HSE06 run on Rb2NaI3 (No. 71) finished: calculated E_g^dir = 4.63 eV, calculated SOC-corrected band gap = 4.31 eV, calculated direct band gap with SOC = 4.31 eV
PBE0 run on α-Dy2S3, with r2SCAN cell and atomic positions (remark: 4f levels left out) finished: calculated E_g^dir = 2.19 eV; vs observed: band gap 1.77 eV (orthorhombic)
HSE06 run on C12H23NO4 (No. 9) finished: calculated E_g^dir = 6.73 eV, calculated SOC-corrected band gap = 6.72 eV
HSE06 run on C13H10O4 (No. 2) finished: calculated E_g^dir = 2.92 eV, calculated SOC-corrected band gap = 2.86 eV
HSE06 run on Cs2Sn2O3 (No. 62) finished: calculated E_g^dir = 3.45 eV, calculated SOC-corrected band gap = 3.41 eV, calculated direct band gap with SOC = 3.45 eV
HSE06 run on Fr4VS4 (No. 137) finished: calculated E_g^dir = 2.01 eV
HSE06 run on ordered CdSe0.5S0.5 (No. 33) finished: calculated E_g^dir = 1.85 eV, calculated SOC-corrected band gap = 1.77 eV
r2SCAN+U run on InAl2GeO6 (No. 148) finished: calculated E_g^dir = 3.57 eV
r2SCAN run on Nd2(CN2)S2 (No. 12) (remark: 4f levels left out) finished: calculated E_g^dir = 3.18 eV
HSE06 run on CsBa(CO3)F (P-6m2) finished: calculated E_g^dir = 5.90 eV, calculated SOC-corrected band gap = 5.90 eV
HSE06 run on VAtO5 (No. 9) finished: calculated E_g^dir = 2.69 eV, calculated SOC-corrected band gap = 2.63 eV, calculated direct band gap with SOC = 2.63 eV
HSE06 run on tetragonal TmAgTe2 (remark: 4f levels left out) finished: calculated E_g^dir = 1.44 eV, calculated SOC-corrected band gap = 1.34 eV, calculated direct band gap with SOC = 1.38 eV
GW (G₀W₀@r2SCAN) run on TeO2 (No. 46) finished: calculated E_g^dir = 4.59 eV, quasiparticle weight at the valence band maximum = 0.77, quasiparticle renormalization factor Z at the CBM = 0.81, calculated SOC-corrected band gap = 4.38 eV, calculated direct band gap with SOC = 4.48 eV; vs observed: TeO2 (P41212): band gap 3.58 eV (powder, 295 K, diffuse reflectance); TeO2 (alpha-TeO2 (paratellurite), P41212): smallest direct gap 3.79 eV (powder, diffuse reflectance spectroscopy)
HSE06 run on Al3Np(BO3)4 (No. 5) finished: calculated E_g^dir = 3.88 eV
HSE06 run on MgVSiO5 (P1) finished: calculated E_g^dir = 2.94 eV
HSE06 run on ordered Cs0.5Rb1.5TlBr3 (No. 12) finished: calculated E_g^dir = 4.55 eV, calculated SOC-corrected band gap = 4.29 eV, calculated direct band gap with SOC = 4.29 eV
HSE06 run on Rb2CdCl4 (I4/mmm) finished: calculated E_g^dir = 5.07 eV, calculated SOC-corrected band gap = 4.56 eV
HSE06 run on CaAl12Si4O27 (No. 147) finished: calculated E_g^dir = 7.69 eV
HSE06 run on Bi2CuSbO6 (No. 14) finished: calculated E_g^dir = 2.98 eV, calculated SOC-corrected band gap = 2.47 eV, calculated direct band gap with SOC = 2.57 eV
HSE06 run on MgAl2SnP4 (No. 82) finished: calculated E_g^dir = 2.21 eV, calculated SOC-corrected band gap = 2.15 eV
PBE0 run on LiEuPSe4 (Ama2) finished: calculated E_g^dir = 2.49 eV; vs observed: optical gap 2.0 eV (at an unstated temperature)
HSE06 run on SrAg2F8 (No. 97) finished: calculated E_g^dir = 3.77 eV, calculated SOC-corrected band gap = 3.59 eV
HSE06 run on Ba2Ca2P2O (No. 139) finished: calculated E_g^dir = 1.14 eV, calculated SOC-corrected band gap = 1.09 eV
HSE06 run on PO2 (No. 11) finished: calculated E_g^dir = 6.23 eV, calculated SOC-corrected band gap = 6.17 eV
HSE06 run on Ca2MnTcN4 (No. 59) finished: calculated E_g^dir = 1.21 eV
r2SCAN+U run on NiTh(BO3)2 (No. 148) finished: calculated E_g^dir = 4.46 eV, calculated SOC-corrected band gap = 4.37 eV
HSE06 run on C22H16N2O8 (No. 2) finished: calculated E_g^dir = 3.23 eV, calculated SOC-corrected band gap = 3.23 eV
HSE06 run on BiScUO6 (No. 163) finished: calculated E_g^dir = 3.06 eV, calculated SOC-corrected band gap = 2.79 eV, calculated direct band gap with SOC = 2.79 eV
HSE06 run on C12H12Cl4N2O2U (P-1) finished: calculated E_g^dir = 3.12 eV, calculated SOC-corrected band gap = 3.12 eV, calculated direct band gap with SOC = 3.12 eV
HSE06 run on Sr2SbCl (R-3m) finished: calculated E_g^dir = 1.58 eV
HSE06 run on TbPaMoO6 (No. 102) (remark: 4f levels left out) finished: calculated E_g^dir = 1.83 eV
HSE06 run on Pb2InNpCl8 (P2/m) finished: calculated E_g^dir = 3.02 eV